DFT results

1. Sc4AuZnC2 (P-6m2): r2SCAN E_above_hull 92 meV/atom, cohesive energy (E_coh) 5.11 eV per atom, DOS at the Fermi level 0.36 per eV per atom, γ_bare 6.72 mJ/(mol K²), mass per unit volume 5.71 g/cm^3, ΔHf (incl. SOC) -0.577 eV per atom
2. BaIr3Ga2 (P6/mmm, hexagonal): r2SCAN E_above_hull 47 meV/atom, cohesive energy (E_coh) 5.34 eV per atom, DOS at the Fermi level 0.50 per eV per atom, γ_bare 7.08 mJ/(mol K²), mass per unit volume 12.86 g/cm^3, ΔHf (incl. SOC) -0.470 eV per atom
3. CoSnSb (Pmn21, orthorhombic): r2SCAN E_above_hull 100 meV/atom, cohesive energy (E_coh) 3.47 eV per atom, DOS at the Fermi level 0.46 per eV per atom, γ_bare 3.21 mJ/(mol K²), mass per unit volume 8.23 g/cm^3, ΔHf (incl. SOC) 0.038 eV per atom
4. PtCu3 (I4/mmm, tetragonal): r2SCAN E_above_hull 0.0 meV/atom, cohesive energy (E_coh) 4.50 eV per atom, DOS at the Fermi level 0.29 per eV per atom, γ_bare 2.72 mJ/(mol K²), mass per unit volume 12.81 g/cm^3, ΔHf (incl. SOC) -0.146 eV per atom [observed: PtCu3 (Pm-3m): formation enthalpy = -43.19 kJ/mol, or -0.1119 eV/atom (powder, direct synthesis calorimetry)]
5. ordered Ta0.25Nb0.75Se2 (R-3m, rhombohedral): r²SCAN+rVV10 E_above_hull 50 meV/atom, cohesive energy (E_coh) 5.13 eV per atom, DOS at the Fermi level 0.61 per eV per atom, γ_bare 4.29 mJ/(mol K²), mass per unit volume 6.69 g/cm^3, ΔHf (incl. SOC) -0.942 eV per atom
6. Sc3S2 (R-3m, rhombohedral): r2SCAN E_above_hull 8 meV/atom, cohesive energy (E_coh) 5.29 eV per atom, DOS at the Fermi level 0.56 per eV per atom, γ_bare 6.55 mJ/(mol K²), mass per unit volume 3.38 g/cm^3
7. FeCu4Au5 (P4/mmm, tetragonal): r2SCAN E_above_hull 28 meV/atom, cohesive energy (E_coh) 3.75 eV per atom, DOS at the Fermi level 0.36 per eV per atom, γ_bare 8.5 mJ/(mol K²), mass per unit volume 14.68 g/cm^3, ΔHf (incl. SOC) -0.035 eV per atom
8. Ca2BiO4 (Pbam): r2SCAN E_above_hull 42 meV/atom, cohesive energy (E_coh) 4.87 eV per atom, DOS at the Fermi level 0.31 per eV per atom, γ_bare 5.04 mJ/(mol K²), mass per unit volume 5.86 g/cm^3, ΔHf (incl. SOC) -2.258 eV per atom
9. Heusler Ru2TiSn: r2SCAN entropy of lattice vibrations at 50 K 5.6 J/(mol K), entropy of lattice vibrations at 100 K 29.6 J/(mol K), entropy of lattice vibrations at 200 K 78.8 J/(mol K), entropy of lattice vibrations at 298 K 114.4 J/(mol K), entropy of lattice vibrations at 600 K 181.2 J/(mol K), entropy of lattice vibrations at 1000 K 231.6 J/(mol K)
10. Ti2FeIr (Fm-3m, cubic): PBEsol+DMFT Sommerfeld coefficient γ 22.256 mJ/(mol K²)
11. CuAuGa (I4mm, tetragonal): r2SCAN E_above_hull 63 meV/atom, cohesive energy (E_coh) 3.48 eV per atom, DOS at the Fermi level 0.26 per eV per atom, γ_bare 1.83 mJ/(mol K²), mass per unit volume 12.23 g/cm^3, ΔHf (incl. SOC) -0.102 eV per atom
12. Zr2RhAs (Amm2, orthorhombic): r2SCAN E_above_hull 87 meV/atom, cohesive energy (E_coh) 5.94 eV per atom, DOS at the Fermi level 0.77 per eV per atom, γ_bare 7.28 mJ/(mol K²), mass per unit volume 8.03 g/cm^3
13. SrMg2S3 (P-3m1, trigonal): r2SCAN heat capacity at 50 K and constant volume 27.0 J/(mol K), heat capacity at 100 K and constant volume 81.0 J/(mol K), heat capacity at 200 K and constant volume 125.4 J/(mol K), heat capacity at 298 K and constant volume 138.0 J/(mol K), heat capacity at 600 K and constant volume 146.4 J/(mol K), heat capacity at 1000 K and constant volume 148.8 J/(mol K)
14. Y2Cr4Ga3C3 (C2/c, monoclinic): r2SCAN E_above_hull 0.0 meV/atom, cohesive energy (E_coh) 4.84 eV per atom, DOS at the Fermi level 0.38 per eV per atom, γ_bare 10.7 mJ/(mol K²), mass per unit volume 6.43 g/cm^3
15. amorphous La50Hf20Y16Ta14 oxide: r²SCAN+rVV10 (remark: a learned potential made the glass) vibrational entropy S_vib at room temperature 2.85 k_B per atom, zero point energy EZP 57.6 meV/atom
16. ordered RhSb0.5As0.5 (Pmc21, orthorhombic): r2SCAN E_above_hull 42 meV/atom, cohesive energy (E_coh) 4.57 eV per atom, DOS at the Fermi level 0.41 per eV per atom, γ_bare 1.92 mJ/(mol K²), mass per unit volume 9.65 g/cm^3, ΔHf (incl. SOC) -0.490 eV per atom